DFT results

As measured, C8H18N4O6 (P21/c) at ambient pressure has a volume of 8.67 Å³/atom (100 K, diffraction). When C8H18N4O6 [P21/c] (at 1 GPa) is calculated with rVV10, the V/N is 7.7 A^3/atom. We ran r2SCAN meta-GGA on Ba2HfZrO6 [Fm-3m] and found that its barium phonon band centre is 98 1/cm, its hafnium phonon band centre is 165 1/cm, its zirconium phonon band centre is 235 1/cm and its oxygen phonon band centre is 367 1/cm. When Ga2Te2S [Cc] (at 300 K) is calculated with r2SCAN+rVV10, the frequency at which the normalised accumulated lattice thermal conductivity for 100 nm crystallites reaches 50% is 35 1/cm and the frequency at which the normalised accumulated lattice thermal conductivity for 100 nm crystallites reaches 90% is 93 1/cm. When a monoclinic Nb2O5(100)/palmierite-type Ba3V2O8(0001) stack is calculated with r2SCAN+rVV10, the ideal work of separation is 0.69 J/m2, the minimum interfacial distance is 2.03 Å and the interface dipole is 2.45 eV. We ran r2SCAN meta-GGA on CaIrAl5 [P4/mmm] and found that its plasma frequency is 4.50 eV, its r.m.s. Fermi speed is 7.07 ×10⁵ m/s, its electrical resistivity times electron MFP is 17.8 ×10⁻¹⁶ Ω m², its minimum unscreened plasma frequency is 3.90 eV, its maximum plasma energy ħω_p is 4.78 eV and its ρλ product along the best axis is 15.5 ×10⁻¹⁶ Ω m². We ran r2SCAN meta-GGA on Ca2BN2F(100) surface [Pnma] (terminated by Ca over F) and found that its energy separation of unfilled surface states below the conduction-band bottom is 1.64 eV and its direction-averaged surface stress (tensile positive) is -0.6 N/m. We ran r2SCAN meta-GGA on CuSc6S4 [Cmcm] and found that its (ρλ)_max (worst transport axis) is 36.6 ×10⁻¹⁶ Ω m². When GeSi7C2 [R3m] (-1.5% biaxial strain in the (11-20) plane) is calculated with r2SCAN meta-GGA, the DOS near E_F (about ±0.2 eV) is 0.064 states/eV per atom, the ΔE vs. the undeformed cell is 6.416 meV atom⁻¹ and the mean in-plane stress (negative in compression) is -4.143 GPa. When a hexagonal WC(10-10)/cubic InSb(100) stack is calculated with r2SCAN+rVV10, the minimum interfacial distance is 2.23 Å and the interface dipole is 1.29 eV. We ran r2SCAN+rVV10 on Sr2SI2 [R-3m] and found that its effective mass of electrons in the (001) plane is 0.54 m_0 and its conduction-band effective mass along c is 45 m_0. We ran PBEsol+SOC on Mg2Sc2Co [I4/mmm] (remark: doubtful: the k-mesh, or the interpolation on it, may be too coarse) and found that its largest single-site spin moment (m_max) is 0.650 μB. As measured, FeB2 (P6/mmm) has a volume of 8.12 Å³/atom (diffraction). When FeB2 [Pmmn] is calculated with DFT-LDA, the V/N is 7.4 A^3/atom.